DFT results

formula & space group & case & theory & remark & net moment [μB per atom] & measured \\
\hline
TiCd2 & P6/mmm & - & HSE06 hybrid DFT & - & 0.51 & - \\
Ca6InAl2 & Immm & - & r2SCAN meta-GGA & - & 0.08 & - \\
C16H16CuN2O5 & P-1 & - & r2SCAN+rVV10 & - & 0.00 & - \\
AgMnTe2 & Ibam & - & r2SCAN+rVV10 & - & 1.00 & - \\
Dy5Lu3Ru2Sn2 & F-43m & - & r2SCAN meta-GGA & 4f moments left out & 0.00 & - \\
Cs3(PF6)Te & P4/mbm & - & r2SCAN+rVV10 & - & 0.00 & - \\
UMo2O8 & Pban & - & r2SCAN meta-GGA & - & 0.00 & - \\
K2CrPuS4 & P2/m & - & r2SCAN meta-GGA & - & 1.00 & - \\
Ga5P3Se3 & Pmm2 & - & r2SCAN+rVV10 & - & 0.00 & - \\
L21 Pd2TiIn & - & - & vdW-DF3-opt2 & - & 0.00 & - \\
Sr2PdPt2 & Immm & - & r2SCAN meta-GGA & - & 0.00 & - \\
Mg(CN)2 & P-43m & - & r2SCAN meta-GGA & - & 0.00 & - \\
CrTaNbO6 & P4_2nm & - & r2SCAN+U & - & 0.00 & - \\
CaY3MgInSe8 & Pmc21 & - & r2SCAN+rVV10 & - & 0.00 & - \\
YCoGaTe5 & P-1 & - & r2SCAN+rVV10 & - & 0.00 & - \\
WOF4 & I4/m & - & r2SCAN+U+rVV10 & - & 0.00 & - \\
La2Pt2O7 & Fd-3m & - & r2SCANh & - & 0.00 & - \\
Co2Si & Fm-3m & - & GGA-PBEsol & doubtful & 0.17 & - \\
SrY3Fe4O12 & Pm & - & r2SCAN+U & - & 0.00 & - \\
Sr6ScAl(BO3)6 & R-3 & - & r2SCAN meta-GGA & - & 0.00 & - \\
CuGa2O4 & P4122 & - & r2SCAN+U & - & 0.00 & - \\
USbTe & I4/mmm & - & LDA (VWN) & - & 0.79 & USbTe (P4/nmm): saturation moment per atom 0.64 μB (5 K, spontaneous moment from easy-axis magnetisation) \\
Sn3O5Te & P2_1/m & - & r2SCAN+rVV10 & - & 0.00 & - \\
GdAu2O4 & C2/c & - & r2SCAN meta-GGA & - & 0.00 & - \\
SrMnIn3 & Pm-3m & under uniaxial strain of +1% in the [001] direction & HSE06 hybrid DFT & - & 0.00 & - \\
Na3CeSn2Se6 & C2/m & - & r2SCAN+rVV10 & - & 0.00 & - \\
TiFeGa & I4mm & - & GGA-PBEsol & - & 0.31 & - \\
BaCuTeF & P2_1/m & - & r2SCAN+rVV10 & - & 0.00 & - \\
Cs2ZrTe3 & P21/c & - & r2SCAN meta-GGA & - & 0.00 & - \\
Ca3BiP & Pm-3m & - & HSE06 hybrid DFT & - & 0.00 & - \\
MnPd3Sb & P4/mmm & - & r2SCAN meta-GGA & - & 0.85 & - \\
NaV2O5 & Pmmn & - & r2SCAN+D4 & in its own antiferromagnetic order & 0.00 & - \\